DFT results

crystal & symmetry & case & functional & remark & result & measured \\
\hline
BaGe₂Mn₂(101) slab & I4/mmm & outermost layer Ge, subsurface Mn & r2SCAN & - & out-of-plane displacement of outer germanium atoms (positive away from the slab centre) -0.12 Å & - \\
B19 AuTi & Pmma & - & r2SCAN & - & net spin moment 0.0 μB/atom & - \\
Al₂Fe₁₅Nd₂ & R3̄m & - & r2SCAN & - & shortest Fe–Fe bond length 2.47 Å; shortest Al–Al bond length 2.59 Å; Nd–Al nearest-neighbor distance 3.10 Å & - \\
C₄CrHfTi₂ & Cm & - & MACE-MPA-0 (machine-learned potential) & - & cell volume per atom 10 Å³ per atom & - \\
VGaF3 & Pm-3m & - & r2SCAN0 & - & largest local magnetic moment (spin contribution) 2.436 μB & - \\
Sb₂SnTe₄ & R3̄m & - & r2SCAN+rVV10 & - & Λ_50 at 300 K (phonon BTE, r2SCAN) 7.7 nm; average lattice thermal conductivity κ_L at 300 K without isotope scattering (Boltzmann transport equation, r2SCAN) 1.19 W m-1 K-1; 4ph scattering rate Γ_4ph normalised by the total rate for heat-carrying modes at 300 K (BTE with r2SCAN force constants) 11.9 %; highest principal lattice thermal conductivity (LTC) at 300 K from an r2SCAN phonon BTE calculation 1.48 W m-1 K-1 & - \\
tetragonal ADA (monoammonium arsenate) & - & p-type transport & HSE06 with spin–orbit coupling & The holes are so heavy that they may hop rather than move in bands, which the calculation assumes & Seebeck coefficient (1e+18 cm⁻³ doping, 600 K) 848 μV K⁻¹; Seebeck coefficient (1e+19 cm⁻³ doping, 600 K) 650 μV K⁻¹; Seebeck coefficient (1e+20 cm⁻³ doping, 600 K) 451 μV K⁻¹; Seebeck coefficient (1e+21 cm⁻³ doping, 600 K) 252 μV K⁻¹ & - \\
In(101)/CdF₂(111) (fluorite type) & - & - & r2SCAN+rVV10 with HSE06 band edges & - & electron Schottky barrier 0.11 eV & - \\
Ag₂BaMgO₈V₂ & P3̄ & La(Ba) & HSE06 & - & ε(+/0) − E_v 3.13 eV; donor ionization energy (+/0) 1.30 eV & - \\
NiSn₃ & P6₃/m & - & r2SCAN & - & Ni–Sn nearest-neighbor distance 2.72 Å & - \\
bismuth oxysulphide & Pnnm & under biaxial strain of +1% in the (100) plane & HSE06 & - & theoretical bandgap 1.7 eV & - \\
La₄O₁₂Zr₃ & P1 & v(O), site at 0.66 0.49 0.18, multiplicity 1, Wyckoff letter a & r2SCAN with HSE06 band edges & - & photoluminescence linewidth at 300 K for recombination of a valence-band hole with the defect in charge state +1 0.62 eV & - \\
L10 MnPd & P4/mmm & dilute V solute & r2SCAN & it replaces Mn; with a chemical potential of -0.74 eV for the replaced atom & heat of solution with respect to the pure elemental solute -0.35 eV & - \\
AgSi₂₃ & Pm3̄n & - & r2SCAN & - & plasma energy 1.78 eV; √⟨v_F²⟩ 5.27 ×10⁵ m/s; electrical resistivity times electron MFP 82.2 ×10⁻¹⁶ Ω m² & - \\
AsNbSi & P4/nmm & - & r2SCAN & - & cell volume per atom 16 Å³ per atom & volume = 16.04 Å³/atom (diffraction) \\
CoSn₃ & P2₁/m & - & r2SCAN & - & spontaneous magnetization 0.13 T; degree of spin polarisation at the Fermi energy 4 % & - \\